- MgIn2O4 (Imma): r2SCAN magnetization M 0.00 μ_B/atom
- tetragonal Mn6C3Sb2 (P42/m, no. 84): r2SCAN shear modulus 46 GPa, Young's modulus (Y) 122 GPa
- tetragonal Li2ZnSnTe4 (I-42m, no. 121): HSE06 E_f -0.67 eV per atom
- monoclinic La3BiS3 (C2/m, no. 12): PBEsol E_f -1.80 eV per atom
- Zr2Ge3 (Pmmn), (001) surface: r2SCAN E_vac − EF 5.21 eV
- K0.5Ag0.5SbO3/CaSnO3 on SrTiO3(001): a dielectric-dependent hybrid with spin–orbit coupling VBM of K0.5Ag0.5SbO3 relative to CaSnO3 1.206 eV, calculated energy gap of K0.5Ag0.5SbO3 1.165 eV, calculated energy gap of CaSnO3 5.189 eV
- orthorhombic Sr2ZnPAs (100) surface (Cmc21, no. 36), 8.4-Å-thick slab: HISS conduction band minimum below the vacuum level 2.17 eV
- monoclinic Cd4SnS3Te2 (Cm, no. 8), point defect V_{Te}⁰ (next to 3 Cd and 3 Sn), 30-atom supercell, referenced to the pure elements: optB88-vdW (remark: doubtful: it includes the strain energy of another functional's geometry) formation energy 1.22 eV
- monoclinic USeO5 (P21/m, no. 11): rVV10 volume 15.3 Å³/atom [lab value: volume = 15.22 Å³/atom (diffraction)]
- rhombohedral Sb4Se3 (R-3m, no. 166): r²SCAN with spin–orbit coupling (remark: The undoped crystal's own electrons and holes change the coefficient by 10 μV/K or more up to 10²⁰ per cm³ at 300 K, up to 10²⁰ at 600 K and up to 10²⁰ at 900 K, and the second set's often at heavier doping and lower temperature too. Those values, of which some even have their sign reversed, hang on the overlap, and on giving electrons and holes the same relaxation time. r2SCAN can close a real gap. HSE06 gives these bands no gap) undoped electrical conductivity over relaxation time at 300 K 21 ×10¹⁸ per Ω m s, undoped electrical conductivity over relaxation time at 600 K 20 ×10¹⁸ per Ω m s, undoped electrical conductivity over relaxation time at 900 K 21 ×10¹⁸ per Ω m s
- trigonal BaPoTeO6 (P312, no. 149): r²SCAN shifted to the HSE06 gap refractive index at 589 nm (E ⊥ c) 2.09, n (E ∥ c, λ = 589 nm) 1.94
- lithium niobite (LiNbO2): r2SCAN rate of change of band-gap energy with temperature at 300 K -0.49 meV/K, energy gap shift due to zero-point motion -266 meV, band gap renormalization at 300 K -342 meV, thermal shift of the energy gap on going from 0 to 300 K -76 meV, directionally averaged high-frequency permittivity 8.30
- N substituting for Si at the TiSi(111)/Si(001) interface, areal density 1.12 × 10¹⁴ cm⁻²: r2SCAN (remark: another sort of site lies lower; an idealized interface; this method failed its lab check) E(Si site, interior of Si) − E(main interface site) 2.32 eV, energy of the interstitial configuration in the interior of silicon, measured from the primary interface site 2.25 eV, substitutional impurity energy in the seventh atomic plane of silicon, referenced to the principal interface site 2.20 eV, relative energy (Si site in the 3rd Si atomic layer vs. main interface site) 1.43 eV, energy on the substitutional site in the first atomic layer of Si relative to the main interface site 0.00 eV, relative energy of the interface interstitial (main interface site as zero) -0.19 eV
- monoclinic IrAsS4 (C2/m, no. 12), holes: HSE06 with spin–orbit coupling S (600 K, doping 1e+18 cm⁻³) 744 μV K⁻¹, S (600 K, doping 1e+19 cm⁻³) 547 μV K⁻¹, S (600 K, doping 1e+20 cm⁻³) 353 μV K⁻¹, S (600 K, doping 1e+21 cm⁻³) 174 μV K⁻¹
- MgCrPuO6 (P-31c): r²SCAN+U convex hull distance ΔE_hull 254 meV/atom, volumetric mass density 6.99 g/cm³
- orthorhombic LiYHfS4 (Imma, no. 74): r2SCAN calculated Eg^dir 1.70 eV, calculated energy gap including spin-orbit interaction 1.68 eV
- In2SeS5 (P1): rVV10 conduction-band effective mass 0.39 m0
- CoSc6Se5 (C2/m): r2SCAN fractional change in magnetic moment per fractional change in volume 1.61, bulk modulus B 73.7 GPa
- monoclinic ZrO2, point defect Ba_{Zr}: r2SCAN metastable double acceptor level (-1/-2) above Ev 0.82 eV
- monoclinic MgNbO3F (C2/m, no. 12): r2SCAN energy separation ΔE to the next valence band 0.09 eV
- AgSbTe2 (Cmmm): HSE06 DOS near EF (about ±0.2 eV) 0.242 states/eV per atom, ⟨vF⟩ 9.248 10⁵ m/s
- orthorhombic Y3Ni2Ga7 (Cmmm, no. 65): r2SCAN bulk elastic modulus 94 GPa
- Ti5Al11 (Pmm2), Zn substituting for Al (site 2 of 11), 9.09% Zn: HSE06 DOS near EF (about ±0.4 eV) 0.479 states/eV per atom
- monoclinic La2YInO6 (P21/c, no. 14): r2SCAN bulk elastic modulus 151 GPa